First-principles data

Li2TaNbO6 [R3, No. 146] by HSE → calculated direct gap Eg^dir 5.16 eV
LaNiTeO6 [C2, No. 5] by r2SCAN+U → calculated direct gap Eg^dir 1.03 eV, calculated SOC-corrected band gap 0.89 eV
ThI2Br2 [C2/m] by HSE → calculated direct gap Eg^dir 3.85 eV, calculated SOC-corrected band gap 3.54 eV, calculated minimum direct band gap with spin-orbit coupling 3.68 eV
GaSiP3 [Pnma, No. 62] by HSE → calculated direct gap Eg^dir 1.26 eV, calculated SOC-corrected band gap 0.31 eV, calculated minimum direct band gap with spin-orbit coupling 1.26 eV
paraelectric LiTaO3 by B3LYP → calculated direct gap Eg^dir 5.11 eV, calculated SOC-corrected band gap 4.97 eV, calculated density 7.27 g cm⁻³, formation energy ΔEcp relative to the most competing phases 11 meV/atom [experiment: LiTaO3 (R3c): smallest direct gap = 4.9 eV (298 K), band gap = 4.7 eV; LiTaO3 (trigonal, R3c): density = 7.45 g/cm³ (single crystal, 298 K)]
MnP2S6 [C2, No. 5] by HSE → calculated direct gap Eg^dir 1.30 eV
LaO(NO3) [Pcca, No. 54] by HSE → calculated direct gap Eg^dir 4.64 eV, calculated SOC-corrected band gap 4.60 eV
RbFeSiO4 [C2, No. 5] by HSE → calculated direct gap Eg^dir 3.96 eV
In2Al3BiSb4 [R3m, No. 160] by HSE06+D3 → calculated direct gap Eg^dir 1.04 eV
BiIn2CrO6 [R3] by HSE → calculated direct gap Eg^dir 3.50 eV, calculated SOC-corrected band gap 3.23 eV
Na3Dy2(BO3)3 [Amm2] by HSE (remark: 4f levels left out) → calculated direct gap Eg^dir 5.64 eV
InAlSi2S6 [R3, No. 146] by HSE → calculated direct gap Eg^dir 3.11 eV
aleksite (PbBi2Te2S2) by HSE → calculated direct gap Eg^dir 0.82 eV, calculated SOC-corrected band gap 0.00 eV
BaSi(BO3)2 [R-3] by HSE → calculated direct gap Eg^dir 6.72 eV, calculated SOC-corrected band gap 6.68 eV
BaSrCu3AmO6 [P4mm] by HSE → calculated direct gap Eg^dir 2.05 eV
Ca3MgTe4 [R-3m, No. 166] by HSE → calculated direct gap Eg^dir 3.24 eV, calculated SOC-corrected band gap 2.09 eV
TmMoO4Cl [C2/m] by HSE (remark: 4f levels left out) → calculated direct gap Eg^dir 4.10 eV
ZrO(SO4) [C2/c, No. 15] by HSE → calculated direct gap Eg^dir 5.87 eV, calculated SOC-corrected band gap 5.85 eV
La2YScS6 [P2_1/c, No. 14] by HSE → calculated direct gap Eg^dir 3.08 eV, calculated SOC-corrected band gap 3.07 eV
AgCrTeO6 [Cc, No. 9] by r²SCAN → calculated direct gap Eg^dir 0.36 eV, calculated SOC-corrected band gap 0.31 eV
Cu3MnSe2S2 [Cmm2, No. 35] by HSE → calculated direct gap Eg^dir 0.57 eV
ZnIn4P4S [R3m] by HSE → calculated direct gap Eg^dir 1.38 eV, calculated SOC-corrected band gap 1.33 eV
Pb7Bi4Se13 [C2/m, No. 12] by HSE → calculated direct gap Eg^dir 0.95 eV [experiment: band gap = 0.23 eV (diffuse reflectance)]
Ba2InO3Br [P4/nmm, No. 129] by HSE → calculated direct gap Eg^dir 3.80 eV, calculated SOC-corrected band gap 3.27 eV
TbTmCu2O2Se2 [P4mm, No. 99] by r²SCAN (remark: 4f levels left out) → calculated direct gap Eg^dir 1.69 eV
cubic BP, geometry optimized with r2SCAN by HSE → calculated direct gap Eg^dir 4.34 eV [experiment: BP (F-43m): smallest direct gap = 4.25 eV (film, photo- and electroreflectance)]
SrEuTe2 [R-3m, No. 166] by HSE → calculated direct gap Eg^dir 1.75 eV
CoTiO3 [R-3], on the r2SCAN+U structure by r2SCANh → calculated direct gap Eg^dir 2.95 eV
RbPt(SO4)2 [P-1, No. 2] by HSE → calculated direct gap Eg^dir 1.81 eV
C4H16CoN11O3 [C2/c, No. 15] by HSE → calculated direct gap Eg^dir 3.78 eV, calculated SOC-corrected band gap 3.75 eV
CsPbF3 [R3c] by HSE → calculated direct gap Eg^dir 4.83 eV
Na3ZrV2Se6 [C2/m] by HSE → calculated direct gap Eg^dir 1.31 eV